Simulation summary

PET-MAD-S 1.6 (machine-learned potential) run on HgSe2Zn [Cm], under 2 GPa pressure finished: minimum optical phonon frequency ω_min at the Γ point (imaginary modes negative) = 16.82 1/cm
PET-OMAD-S (machine-learned potential) run on Cd2SiSnSr [I4mm] finished: minimum optical phonon frequency ω_min at the Γ point (imaginary modes negative) = -27.57 1/cm
r²SCAN+rVV10 run on CuAu-type BiNa finished: real part of the dielectric constant at a wavelength of 633 nm = -11, imaginary permittivity ε″ at 633 nm = 1.2
r²SCAN+rVV10 run on Br2HgO2Pb2 [C2/m] finished: Vzz at the Br nucleus = 4.33 ×10²¹ V/m², (Vxx − Vyy)/Vzz at the Br site = 0.50, Br NQCC (absolute value) = 32.3 MHz, highest nuclear quadrupole resonance frequency of bromine = 16.8 MHz
HSE06 run on AlLaMoO6 [P312] finished: calculated band-gap energy = 3.7 eV
r2SCAN run on NpO6PuSr2 [P2_1/c] finished: n-type DOS effective mass = 8.3 mₑ, effective DOS Nc (T = 300 K) = 6e+20 per cm³, energy offset of the next same-spin conduction band = 0.00 eV, opposite-spin CB edge relative to the overall CB minimum = 1.12 eV, effective mass of holes = 4.8 mₑ, hole DOS effective mass = 2.5 mₑ
r²SCAN+rVV10 with HSE06 band edges run on GaS(0001) deposited on Si(110) finished: valence band step from Si to GaS = -0.787 eV, conduction band step from Si to GaS = 0.375 eV
r2SCAN run on HoVO4 [I41/a] finished: average on-site harmonic force constant for holmium = 200 N/m, average on-site harmonic force constant for vanadium = 722 N/m, average on-site harmonic force constant for oxygen = 238 N/m
HSE06 run on Al2As6Ca5 [Pbam] finished: calculated band-gap energy = 0.9 eV
HSE06 run on chalcopyrite AgAlTe2 finished: volume = 31 Å³/atom; vs expt.: volume = 29.31 Å³/atom (diffraction)
r2SCAN run on BHfZr [P2/c], (2+2) SL finished: density of electronic states g(E) within roughly 0.4 eV on either side of the Fermi level = 0.561 states/eV per atom
r2SCAN run on Ca8Ga2In [C2/m] finished: product of resistivity and electron mean free path along the least favourable axis = 147 ×10⁻¹⁶ Ω m², transport spin polarization Pt = 53 %
r2SCAN run on NaP2S6Tb [P-1] (remark: 4f levels left out) finished: calculated band-gap energy = 2.9 eV
r2SCAN run on CoIrNiRh [R3m], (11-20) face, thickness t = 6.6 Å (remark: doubtful) finished: surface energy per unit area = 2.5 J m-2
r²SCAN+U run on LuO4W [P2/c] finished: number of 2p electrons per oxygen atom in filled states = 4.9, DOS-weighted average of E − E_VBM over occupied O 2p states = -4.78 eV
r²SCAN+rVV10 run on NaLi2AcBi2 [P-3m1], at 600 K finished: cutoff frequency for 50% of the phonon heat transport in 100 nm grains = 39 1/cm, cutoff frequency for 90% of the phonon heat transport in 100 nm grains = 69 1/cm